## ZnGeP2 (chalcopyrite, I-42d, Z = 4)
Experimental results
unit cell volume: 320.8 Å³

## Ti3AlC2 (312 MAX phase, hexagonal, P63/mmc, 12 atoms per cell, 300 K, powder XRD)
Experimental results
unit cell volume: 152 Å³

## TmMn2Ge2 (I4/mmm, 10 atoms per cell, polycrystal, 300 K, powder X-ray diffraction)
Experimental results
unit cell volume: 169.2 Å³

## CsI (CsCl type, Pm-3m, Z = 1)
Experimental results
unit cell volume: 95.51 Å³